r2SCAN+U gives monoclinic Mn₂Pd₃O₈ (C2/m, #12) (evaluated at temperature T = 300 K) a frequency at which the normalised accumulated lattice thermal conductivity reaches 50% of 63 cm⁻¹ and a frequency at which the normalised accumulated lattice thermal conductivity reaches 90% of 149 cm⁻¹.
r²SCAN gives LiSb3O8 (P21/c) an EFG tensor eigenvalue V_zz for Li of -0.063 ×10²¹ V/m², a (V_xx − V_yy)/V_zz at the Li site of 0.63, a magnitude of the Li quadrupole coupling constant of 0.061 MHz and a highest-frequency Li NQR line of 0.033 MHz.
r2SCAN+rVV10 predicts that monoclinic TeOF₂ (P2₁, #4) has an upper limit of the phonon spectrum of 822 cm⁻¹, a maximum longitudinal phonon frequency at the Gamma point of 819 cm⁻¹, an average phonon wavenumber of 297 cm⁻¹, a Debye temperature from the mean phonon frequency of 570 K, a width of the widest forbidden frequency range between phonon bands of 80 cm⁻¹ and a zero-point energy of 55.2 meV atom⁻¹.
BLYP predicts that tetragonal Lu₂IrCo (P4/mmm, #123) has a net magnetic moment μ of 0.10 μB/atom.
r2SCAN shifted to the HSE06 gap + spin-orbit coupling predicts that cubic Rb₄SrU₃O₁₂ (Im3̄m, #229) has a direct absorption onset at α = 10 μm⁻¹ of 4.14 eV, a direct absorption coefficient at 589 nm of 0.00 per μm and an ideal solar cell efficiency for a 0.5 μm thick absorber with direct absorption only of 1.2 %.
r²SCAN predicts that cubic Ra₂CdPoO₆ (Fm3̄m, #225) has a density of states effective mass for electrons of 0.14 mₑ, an effective density of states in the conduction band at 300 K of 1.2e+18 per cm³, a hole effective mass of 1.7 mₑ, an effective hole mass for density of states calculations of 13 mₑ, an effective density of states at the valence band edge at 300 K of 1.1e+21 per cm³ and a splitting of the top two valence bands of 0.00 eV.
r²SCAN predicts that tetragonal Ba₂AgAu₃As₄ (P4̄m2, #115) has a shear modulus G of 26.0 GPa, a Young's modulus of 69.8 GPa, a Poisson ratio (ν) of 0.34, a ρ of 9.09 g/cc, a bulk modulus (K) of 74.1 GPa and a universal anisotropy factor A_U of 0.41.
r²SCAN predicts that tetragonal BaScSi (P4/nmm, #129) has a C11 of 85.3 GPa, a C12 of 6.5 GPa, a C13 of 31.0 GPa, a C33 of 48.0 GPa, a C44 of 14.1 GPa and a C66 of 29.5 GPa.
r²SCAN gives BaUO4 (Pbcm) (at 300 K) a median mean free path of heat-carrying phonons of 11 nm, a median group velocity of heat-carrying phonons of 2.2 km/s and a median relaxation time τ of the heat carriers of 6.3 ps.
r²SCAN predicts that monoclinic Pb₁₀O₄(BO₃)₃I₃ (Cc, #9) has a volume of 20.6 Å^3/atom. Measurements on Pb10O4(BO3)3I3 (Cc) find a volume of 19.82 Å³/atom (100 K, diffraction).
r2SCAN+rVV10 predicts that rhombohedral TiSb₃S₈ (R3̄m, #166) (evaluated at temperature T = 300 K) (remark: metallic, and in good metals electrons carry most of the heat; the lattice part leaves out scattering by electrons, so may be too high) has a lattice component of thermal conductivity (κ_l) of 5.4 W/m·K, a κ_L (isotopically pure) of 5.4 W/m·K, a lattice thermal conductivity κ_L for 100 nm grains of 3.1 W/m·K, a lattice contribution to the thermal diffusivity of 3.2 mm²/s, a constant-volume volumetric heat capacity ρc_v of 1.67 MJ/(m³ K) and an anharmonic phonon line width in % of frequency (heat-capacity-weighted average) of 3.1.
r2SCAN with HSE06 band edges gives C_O in triclinic Ba₃Nb₂O₂(PO₄)₄ (P1̄, #2) (2i site at (0.05, 0.19, 0.22)) (remark: further charges may be stable) a no. of unpaired e⁻ (charge +4) of 0.00, a no. of unpaired e⁻ (charge +2) of 0.00, a no. of unpaired e⁻ (charge +1) of 1, a no. of unpaired e⁻ (charge -1) of 1 and a no. of unpaired e⁻ (charge -2) of 0.00.
r2SCAN+U gives orthorhombic Zn₃Mn₂O₇ (Cmc2₁, #36) an average on-site plus induced spin moment μ_s per Mn of 3 μB.
r²SCAN gives La5Si2Te (I4/mcm) a n(Te 5s) per atom summed over filled states of 1.6, a tellurium 5s band centre (filled states only, Fermi level at zero) of -12.23 eV, a n(Te 5p) per atom summed over filled states of 4.3 and a tellurium 5p band centre (filled states only, Fermi level at zero) of -4.11 eV.
r²SCAN predicts that tetragonal BaY₄Ag₅ (P4/mmm, #123) has a B_0 of 59 GPa.
r²SCAN gives hexagonal ScZrCS (P6̄m2, #187) a volume of 15.4 Å^3/atom.
r²SCAN predicts that tetragonal Ag₂BeGeO₄ (I4̄, #82) has a C11 of 191 GPa, a C12 of 113 GPa, a C13 of 111 GPa, a C33 of 141 GPa, a C44 of 28.3 GPa and a C66 of 44.5 GPa.
r²SCAN predicts that Mg2Ru2Ge (P4/mbm) has a nearest-neighbour bond length d(Ru–Ge) of 2.41 Å and a nearest-neighbour bond length d(Mg–Ru) of 2.74 Å.
r²SCAN predicts that orthorhombic Mn₄Co₃Ru (Pmmm, #47) has a ρλ figure of merit along the worst transport axis of 16.5 ×10⁻¹⁶ Ω m² and a spin polarization P of the electric current of 42 %.
r2SCAN + spin-orbit coupling predicts that monoclinic Fe₅Co (P2/m, #10) has a Co orbital magnetic moment (spin quantization axis along b) of 0.068 μB.
HSE03 gives hexagonal molybdenum phosphide (ε_biax = +3% in the (112̄0) plane) a calculated VBM–CBM gap of 0.00 eV. In the lab, unstrained MoP (P-6m2) shows a band gap of 0 eV (a metal, no gap).
r²SCAN gives orthorhombic BaSrTa₂O₇ (Immm, #71) a linear strain along a (%) per 1% increase in volume of 0.17, a percentage b-axis strain at 1% volumetric strain of 0.20 and a percent expansion of the c axis for 1% volume expansion of 0.62.
HSE gives As_Sc⁰ (next to 3 As and 3 Te) in rhombohedral Sc₈SiAs₃Te₄ (R3̄m, #166) (32-atom cell, chemical potentials of the pure elements) (remark: doubtful: it includes the strain energy of another functional's geometry) a defect formation enthalpy ΔH_f of 3.63 eV.
r²SCAN predicts that CaCu2ZnSi (Imm2) has an EFG tensor eigenvalue V_zz for Ca of 0.98 ×10²¹ V/m², a (V_xx − V_yy)/V_zz at the Ca site of 0.75, a magnitude of the Ca quadrupole coupling constant of 0.969 MHz, a highest-frequency Ca NQR line of 0.195 MHz, an EFG tensor eigenvalue V_zz for Zn of -2.20 ×10²¹ V/m² and a (V_xx − V_yy)/V_zz at the Zn site of 0.16.